Calculated properties

Experiment gives Tl2SnAs2S6 (P-3) a volume of 25.17 Å³/atom (diffraction). At the rev-vdW-DF2 level, erniggliite (Tl2SnAs2S6) shows an atomic volume of 25.7 A^3/atom. Measurements on NbSe2Cl2 (P-1) find a volume of 23.68 Å³/atom (diffraction). At the r2SCAN+rVV10 level, NbSe2Cl2 (space group C2/m, monoclinic) shows an atomic volume of 23.4 A^3/atom. According to PBEsol, MoNbSi (space group P3m1) has an atomic volume of 16.1 A^3/atom. According to PBE, EuGd2O4 (space group Cmcm) has an atomic volume of 15.4 A^3/atom. According to r2SCAN+rVV10, ordered BaTe0.5Se1.5 (space group P2_1, monoclinic) has an atomic volume of 34.8 A^3/atom. At the r2SCAN+rVV10 level, RbFeBeAs2 (space group Cccm, orthorhombic) shows an atomic volume of 21.5 A^3/atom. Experiment gives PtIn2 (Fm-3m) a volume of 21.37 Å³/atom (diffraction). At the optB86b-vdW level, fluorite-type PtIn2 shows an atomic volume of 22.1 A^3/atom. At the r²SCAN level, MoSi (space group P2_13, cubic) shows an atomic volume of 14.3 A^3/atom. According to r²SCAN, FrAuO2 (space group Cmcm, orthorhombic) has an atomic volume of 26.0 A^3/atom. Experimentally, HoRu3B2 (P6/mmm) has a volume of 13.01 Å³/atom (diffraction). At the r²SCAN level, HoRu3B2 (space group P6/mmm) shows an atomic volume of 13.0 A^3/atom. According to r²SCAN, HfRe (space group Fd-3m, cubic) has an atomic volume of 17.1 A^3/atom. At the PET-OMat-S (machine-learned potential) level, ordered Cd0.6Hg0.4Te (space group R3m, rhombohedral) (P = 1.5 GPa) shows an atomic volume of 35.2 A^3/atom.